DFT results

We ran PET-MAD-S 1.6 (machine-learned potential) on TaWGe [P3m1] and found that its mean atomic volume is 17.0 Å³/atom.
We ran DFT-PBEsol on LiZnP [F-43m] (-0.75% uniaxial strain along [111]) and found that its mean atomic volume is 15.2 Å³/atom. In the lab, unstrained LiZnP (F-43m) shows a volume of 16.08 Å³/atom (diffraction).
When Ga3AlN4 [I-42m] is calculated with PBEsol+D3(BJ), the mean atomic volume is 11.1 Å³/atom.
When γ-TiAl is calculated with MACE-MPA-0 (machine-learned potential), the mean atomic volume is 16.1 Å³/atom.
When BaPb2F6 [Pnma] is calculated with HSEsol, the mean atomic volume is 16.2 Å³/atom.
When Ti2NbB6 [R-3m] is calculated with DFT-PBEsol, the mean atomic volume is 8.6 Å³/atom.
When Li4SeS [R-3m] (2 + 2 superlattice) is calculated with DFT-r2SCAN, the mean atomic volume is 16.6 Å³/atom.
When HfTiC [R3m] is calculated with PET-MAD-S 1.6 (machine-learned potential), the mean atomic volume is 14.7 Å³/atom.
We ran DFT-r2SCAN on MnNiSb2 [P-3m1] and found that its mean atomic volume is 19.3 Å³/atom.
When Sr2ZnP2 [Ibam] is calculated with DFT-r2SCAN, the mean atomic volume is 25.1 Å³/atom.
We ran DFT-r2SCAN on Zr2PTe2 [R-3m] and found that its mean atomic volume is 26.1 Å³/atom.
When IrSeI [F-43m] is calculated with r2SCAN+D4, the mean atomic volume is 26.8 Å³/atom.